First-principles data

1. Y4Ag (space group I4/mmm, no. 139): r²SCAN shear modulus of elasticity 26.3 GPa, elastic modulus 66.3 GPa, ν 0.26, D_calc 5.18 g/cc, B 46.2 GPa, universal elastic anisotropy (A_U) 0.67
2. YCo2RuC (space group P4/mmm, no. 123): r²SCAN reflectivity at 450 nm 47 %, reflectivity at 550 nm 48 %, reflectivity at 633 nm 53 %, reflectivity at 650 nm 53 %
3. SrSbO2Cl (space group Cmcm), temperature: 300, mass of: Sr, mass: 207.2: Boltzmann equation in r2SCAN+rVV10, with Sr's mass set to 207.2 Tr(κ_ph)/3 at T = 300 K from the phonon Boltzmann equation at the r2SCAN level, with one atomic species assigned a different mass 3.97 W m⁻¹ K⁻¹, largest principal value of the r2SCAN BTE lattice thermal conductivity tensor at 300 K with the mass of one element artificially altered 7.05 W m⁻¹ K⁻¹, smallest principal component of the lattice thermal conductivity tensor at 300 K from the Boltzmann transport equation with r²SCAN and a modified mass for one element 1.74 W m⁻¹ K⁻¹, κ_lat anisotropy ratio (max/min) at 300 K from the r2SCAN phonon BTE with mass substitution on a single element 4.05, r2SCAN BTE isotope-pure κ_ph at T = 300 K, averaged over directions, with one element assigned a different mass 4.00 W m⁻¹ K⁻¹, r²SCAN BTE mode-averaged phonon linewidth normalized by frequency at 300 K with mass substitution on one element 2.04 %
4. Mn3(AsO4)2 (space group P21/c): r2SCAN+U volume per atom 13.1 A^3/atom; vs observed: volume 13.01 Å³/atom (293 K, diffraction)
5. Sr3Ag4Au2 (space group C2/m): r²SCAN ε_2^inter(3 eV) 5.5, ε_2^inter(5 eV) 4.0
6. Y2Co(SO4)2(TeO3)2 (space group P-1, no. 2): r2SCAN+U calculated E_g 3.66 eV
7. VAsTe (space group Immm, no. 71): r²SCAN volume per atom 20.0 A^3/atom
8. Sr2LaCu2GaO7 (space group Ima2, no. 46): r²SCAN separation of the two highest valence bands in the VBM spin channel 0.00 eV
9. CdTe–Zn0.25Mg0.75Se0.0625Te0.9375 heterointerface (substrate: CdTe(001)): HSE06 + SOC conduction band discontinuity ΔE_c (positive if higher in Zn0.25Mg0.75Se0.0625Te0.9375) 0.695 eV, valence band discontinuity ΔE_v (positive if higher in CdTe) 0.431 eV, calculated E_g(CdTe) 1.27 eV, calculated E_g(Zn0.25Mg0.75Se0.0625Te0.9375) 2.39 eV
10. Ta3W3B4 (space group Amm2, no. 38): r²SCAN shear modulus of elasticity 218 GPa, elastic modulus 533 GPa, ν 0.22, D_calc 15.8 g/cc, B 317 GPa, universal elastic anisotropy (A_U) 0.09
11. NiPtIrO6 (space group P-31c): HSE06 magnitude of the largest Ni magnetic moment within atomic spheres 1.68 μB, magnitude of the largest Ir magnetic moment within atomic spheres 1.08 μB, magnitude of the largest O magnetic moment within atomic spheres 0.17 μB
12. Cu2MnZr8(PO4)12 (space group P-1, no. 2): r2SCAN+U avg. Bader charge (Cu) 0.74 e, avg. Bader charge (Mn) 1.63 e, avg. Bader charge (Zr) 2.82 e, avg. Bader charge (P) 3.91 e, avg. Bader charge (O) -1.51 e
13. rubidium ozonide (RbO3) (space group P2_1, no. 4): r²SCAN elastic stiffness constant C46 -1.0 GPa
14. lithium titanium pyrophosphate (LiTiP2O7) (space group P2_1, no. 4): r2SCAN+U effective density of states for holes at T = 300 K 1e+21 per cm³, separation of the two highest valence bands in the VBM spin channel 0.00 eV, energy separation between the spin-up and spin-down valence-band maxima 2.55 eV
15. Al3AsSb2 (space group P3m1), at 1 GPa: r2SCAN0 calculated E_g 1.95 eV
16. astatine (At) (space group Cmce, no. 64), sheet, layer count 1: HSE06+D3 cleavage energy 0.15 J m⁻²